Computed values

Task: estimate the r²SCAN+rVV10 result for RbCaAs (P4/nmm).
Answer: density 3.23 g/cm³, energy above competing phases -90 meV/atom and cohesive energy 3.08 eV/atom

Task: estimate the PET-OMat-S (machine-learned potential) result for InScN2 (P-4m2).
Answer: volume 15.4 Å³/atom

Q: What does DFT-r2SCAN give for Li3Ni2CoO6 (C2)?
A: The net magnetic moment is 0.00 μB/atom.

Q: What does r²SCAN+rVV10 give for CsTl4Cl5 (P4/mmm)?
A: The density is 6.55 g/cm³, the energy above competing phases is 10 meV/atom and the cohesive energy is 3.11 eV/atom.

Task: estimate the an independent-particle absorption spectrum (r²SCAN, shifted to HSE06's gap) result for Cs2S2O7 (caesium pyrosulfate) (C2).
Answer: photon energy at which absorption reaches 1 per μm 7.99 eV, electronic permittivity by independent particles 2.37, Abbe number 75.1, spread of the onset of absorption between polarisations 0.39 eV and theoretical height of the onset of absorption above the band gap 1.19 eV

Task: estimate the DFT-r2SCAN result for Li5CuSe3 (Imm2).
Answer: density 3.58 g/cm³, energy above competing phases 23 meV/atom and cohesive energy 3.35 eV/atom

Task: estimate the DFT-r2SCAN result for CuAu-ordered copper gallium selenide.
Answer: volume 21.8 Å³/atom
In the lab, CuGaSe2 (I-42d) shows a volume of 21.76 Å³/atom (293 K, diffraction).

Q: What does linear response in PBEsol give for Ba2In3Ga (Cm)?
A: The electron-phonon coupling λ is 0.21.

Q: What does DFT-PBE give for Ta2CrB2 (P4/mbm)?
A: The density of states within about 0.2 eV of the Fermi level is 0.301 states/eV per atom.

Task: estimate the DFT-r2SCAN result for Cu7O6 (R-3m).
Answer: density 5.40 g/cm³, energy above competing phases 78 meV/atom and cohesive energy 4.03 eV/atom

Q: What does DFT-PBEsol give for the Ag/H/Ge(110) interface?
A: The log10 of the density of mid-gap states is 14.11 per eV and cm² and the work of separation is 0.485 J/m².

Task: estimate the DFT-r2SCAN result for Li2LaCd (Fm-3m).
Answer: density 4.73 g/cm³, cohesive energy 2.15 eV/atom and states at Fermi level 1.111 per eV per atom

Q: What does DFT-HSE06 give for SrAl2P2 (P63/mmc)?
A: The theoretical band gap is 0.67 eV.

Task: estimate the DFT-PBEsol result for NaAu2 (P6/mmm).
Answer: resistivity from phonons at 300 K (in the basal plane) 5.218 μΩ cm, resistivity from phonons at 300 K (along c) 2.314 μΩ cm, electron-phonon coupling constant λ 0.186 and electrons' mean free path at 300 K 31.18 nm

Q: What does Stillinger-Weber (force field) give for CdZnS2 (P-4m2) (at 1 gigapascals)?
A: The volume is 21.9 Å³/atom.

Task: estimate the DFT-r2SCAN result for CoBeSi (Fdd2).
Answer: volume 9.7 Å³/atom

Q: What does HSE06 with spin-orbit coupling where it matters give for InBr (indium monobromide) (Fm-3m)?
A: The mean electron effective mass is 0.32 m_e.

Q: What does rSCAN give for Li2CN2 (lithium carbodiimide) (I4/mmm) (at 3 gigapascals)?
A: The hole mass (harmonic mean over directions) is 1.092 m_e.

Q: What does DFT-PBEsol give for YRhP (P-6m2)?
A: The volume is 18.0 Å³/atom.

Q: What does GW (G₀W₀@PBE) give for Mg3Sb2 (trimagnesium diantimonide) (P-3m1)?
A: The theoretical band gap is 0.57 eV.
As measured, Mg3Sb2 (P-3m1) has a band gap of 0.82 eV (hexagonal).

Task: estimate the r²SCAN+rVV10 result for Pm4N2Se3 (C2/m).
Answer: formation energy -2.07 eV/atom

Task: estimate the r²SCAN, of the electrons alone, at long wavelengths result for KTl(CN)4 (potassium tetracyanothallate(III)) (I41/a).
Answer: refractive index 1.524 and birefringence 0.016

Q: What does r²SCAN+U give for Mn2GeO4 (I-42m)?
A: The theoretical band gap is 2.30 eV.

Q: What does r²SCAN+rVV10 give for NbBS (P-3m1)?
A: The volume is 14.1 Å³/atom.